Calculated properties

According to HSE06, a defect pair of an aluminum-on-gallium substitution and a nitrogen-on-oxygen substitution in IGZO (space group P2/m) (compositionally ordered alloy) (remark: Al_Ga–N_O(+5) may not be converged; N_O(+5) may not be converged) has an E_b (positive if bound) for Al_Ga^× + N_O^••••• ⇌ (Al_Ga–N_O)^••••• of -0.06 eV.

According to r2SCAN, Y2NiAu3Al4 (space group P-4m2) has a zz component of the Y electric-field-gradient tensor in its principal axis system of 3.25 ×10²¹ V/m², an EFG asymmetry (Y) of 0.24, a zz component of the Ni electric-field-gradient tensor in its principal axis system of -1.18 ×10²¹ V/m², an EFG asymmetry (Ni) of 0.00, a magnitude of the Ni quadrupole coupling constant of 4.63 MHz and a Ni NQR frequency ν_NQR (highest line) of 2.32 MHz.

At the r²SCAN+rVV10 level, CsTlBeBr4 (space group P21/m) shows a zz component of the Cs electric-field-gradient tensor in its principal axis system of 3.20 ×10²¹ V/m², an EFG asymmetry (Cs) of 0.51, a magnitude of the Cs quadrupole coupling constant of 0.266 MHz, a Cs NQR frequency ν_NQR (highest line) of 0.055 MHz, a zz component of the Tl electric-field-gradient tensor in its principal axis system of 7.79 ×10²¹ V/m² and an EFG asymmetry (Tl) of 0.51.

According to PBEsol, AlB4As5 (space group Imm2) has a theoretical electronic band gap of 0.35 eV.

At the r²SCAN+rVV10 level, a-Te0.5Ge0.37Se0.13 (remark: a learned potential made the glass) shows a density of 5.25 g/cm³.

According to r2SCAN, CaSc3Pd8 (space group R3m) has a formation energy of -0.67 eV atom⁻¹.

According to r2SCAN, ScCo2P2 (space group I4/mmm) has a mean Bader charge on scandium atoms of 1.63 e, a mean Bader charge on cobalt atoms of -0.05 e and a mean Bader charge on phosphorus atoms of -0.77 e.

At the r²SCAN+rVV10 level, Au3Sb2Te2 (space group P-1) shows an Au 5d orbital occupancy per atom of 9.6, an occupied Au 5d band center relative to the Fermi level of -4.71 eV, a Sb 5s orbital occupancy per atom of 1.8, an occupied Sb 5s band center relative to the Fermi level of -9.28 eV, a Sb 5p orbital occupancy per atom of 3.3 and an occupied Sb 5p band center relative to the Fermi level of -3.34 eV.

According to r2SCAN, Sc4Ti2Ga3N3 (space group C2/c) has a mean Bader charge on scandium atoms of 1.60 e, a mean Bader charge on titanium atoms of 1.49 e, a mean Bader charge on gallium atoms of -1.17 e and a mean Bader charge on nitrogen atoms of -1.96 e.

At the r²SCAN+rVV10 level, Ba5Au2N2 (space group C2/m) shows a ratio of absorption cross-section to particle volume for a small sphere suspended in water at wavelengths of 400 to 700 nm of 22 μm²/μm³ and a ratio of absorption cross-section to particle volume for a small sphere suspended in water at wavelengths of 700 to 1350 nm of 9.4 μm²/μm³.

At the r2SCAN level, Sr3GeO5 (space group P4/ncc) shows an ion-clamped dielectric constant of 3.31, an ionic contribution to the dielectric constant of 9.68, an index of refraction of 1.82, a n_max − n_min of 0.022, a sub-bandgap reflectance of 0.084 and an electronic polarizability of 14.4 Å³ per formula unit.

According to r²SCAN+U and HSE06, Y2BiFeO7 (space group Imma) (remark: has imaginary modes) has an ion-clamped dielectric constant of 4.87, an index of refraction of 2.21, a n_max − n_min of 0.179, a sub-bandgap reflectance of 0.142, an electronic polarizability of 18.9 Å³ per formula unit and a frequency of the highest polar LO mode of 672 1/cm.

According to r2SCAN, Fr2MgFe(CN)6 (space group Fm-3m) has an EFG asymmetry (N) of 0.00, a magnitude of the N quadrupole coupling constant of 3.00 MHz and a N NQR frequency ν_NQR (highest line) of 2.25 MHz.

According to r2SCAN, Au2Al (space group Pnma) has an interband ε_2 averaged over 800–2500 nm of 35.

According to HSE06, CsLiCeO3 (space group Cmcm) has a theoretical E_g^dir of 4.23 eV, a theoretical E_gap with SO coupling of 4.04 eV and a theoretical smallest direct gap including spin–orbit coupling (SOC) of 4.04 eV.

According to r2SCAN, Li2AcPuF8 (space group I-4) has an E above hull of 64 meV atom⁻¹, an atomisation energy per atom of 5.33 eV atom⁻¹, a density of 6.32 g/cm³ and a formation enthalpy with spin-orbit coupling of -3.889 eV atom⁻¹.

At the rMS-RPBEl level, a neutral interstitial helium atom in La14AlSn (space group P4/mmm) (periodic cell with 32 atoms) shows an electronic density of states near the Fermi level (within about 0.4 eV) of 1.272 states/eV per atom.

According to r2SCAN, CsBeAsO4 (space group Pna21) has an effective mass of electrons along the crystallographic b axis of 0.47 m_0, an effective electron mass in the c direction of 0.49 m_0 and a m_e* along a of 0.54 m_0.

At the vdW-DF2 level, LiAuH2 (space group R-3m) shows a minimum optical phonon frequency ω_min at the Γ point (imaginary modes negative) of 149.1 1/cm.

According to r2SCAN, In3S4 (space group C2/m) has an atomic volume of 22.8 Å³/atom. In experiments on In3S4 (Fd-3m), the volume is 22.02 Å³/atom (diffraction).

At the PBEsol level, NbWO5 (space group C2/c) shows an electronic density of states near the Fermi level (within about 0.4 eV) of 0.450 states/eV per atom.

According to r²SCAN+U, TaVO4 (space group P21/c) has a phonon free energy at 50 K of 70 meV atom⁻¹, a phonon free energy at 100 K of 68 meV atom⁻¹, a phonon free energy at 200 K of 61 meV atom⁻¹, a phonon free energy at 298 K of 46 meV atom⁻¹, a phonon free energy at 600 K of -36 meV atom⁻¹ and a phonon free energy at 1000 K of -198 meV atom⁻¹.

At the PBEsol level, neutral antisite palladium on the lanthanum sublattice (12-fold site) in La2Pd5Si2 (space group P4/mmm) (periodic cell with 36 atoms) shows an electronic density of states near the Fermi level (within about 0.4 eV) of 0.547 states/eV per atom.

At the r²SCAN on a learned potential's paths level, Co migration by the vacancy mechanism in Co2B (space group I4/mcm) (path: the easiest) shows a barrier height for migration of 1.55 eV.

At the r²SCAN with HSE06 band edges level, Mg vacancy in chalcopyrite MgSiP2 (space group I-42d) shows a zero-phonon energy for hole capture at a centre of charge -2 of 1.14 eV, a reorganization energy for hole capture by the q = -2 defect of 0.13 eV, a luminescence band maximum for radiative capture of a hole by the defect with charge -2 of 1.01 eV and a full width at half maximum of the emission band at room temperature for hole capture at charge -2 of 0.19 eV.

According to r²SCAN with HSE06 band edges, an yttrium substitutional in diamond-cubic germanium (space group Fd-3m) (defect formation energy minimized over growth conditions) has a defect formation energy of the -1 charge state for E_F at the valence band edge of 3.50 eV.

At the r²SCAN+rVV10 with HSE06 band edges level, a P42/mnm iridium oxide (110) contact to Fddd silver sulfate (111) (remark: this method failed a lab check: a barrier's change between two metals on one substrate) shows a φ_Bn of 1.48 eV and a φ_Bp of 1.69 eV.

At the r²SCAN+rVV10 level, SrNiBi2 (space group P4/nmm) shows an electronic density of states N(E_F) with SO coupling of 0.67 per eV per atom.

According to r²SCAN+rVV10, indium monotelluride (space group P-6m2) has a one-dimensional r.m.s. amplitude of vibration of indium atoms at 298 K of 0.149 Å and a one-dimensional r.m.s. amplitude of vibration of tellurium atoms at 298 K of 0.143 Å.

According to r2SCAN, Sc6Ga2C (space group P4/mmm) has a total magnetic moment per atom of 0.20 μB per atom.

At the r²SCAN + spin-orbit coupling level, Ag2SnSiTe4 (space group Fmm2) (remark: The undoped crystal's own electrons and holes change the coefficient by 10 μV/K or more up to 10¹⁸ per cm³ at 600 K and up to 10¹⁹ at 900 K, and the second set's often at heavier doping and lower temperature too. Those values, of which some even have their sign reversed, hang on the gap, and on giving electrons and holes the same relaxation time. r2SCAN usually makes a gap too narrow. HSE06 gives these bands a gap of 0.70 eV) shows a ratio of a-axis electrical conductivity to relaxation time at room temperature without doping of 0.00060 ×10¹⁸ per Ω m s, a ratio of a-axis electrical conductivity to relaxation time at 600 K without doping of 0.11 ×10¹⁸ per Ω m s, a ratio of a-axis electrical conductivity to relaxation time at 900 K without doping of 0.84 ×10¹⁸ per Ω m s, an intrinsic b-axis conductivity per unit relaxation time (σ_b/τ) at room temperature of 0.00029 ×10¹⁸ per Ω m s, an intrinsic b-axis conductivity per unit relaxation time (σ_b/τ) at T = 600 K of 0.062 ×10¹⁸ per Ω m s and an intrinsic b-axis conductivity per unit relaxation time (σ_b/τ) at T = 900 K of 0.53 ×10¹⁸ per Ω m s.

At the PBEsol+DMFT level, Ti2Ge5C7 (space group R3m) (biaxially strained by -2.4% in the (0001) plane) shows a maximum dynamically screened moment of a d shell in the paramagnetic state of 0.000 Bohr magnetons and a largest instantaneous d-shell magnetic moment of 1.464 Bohr magnetons.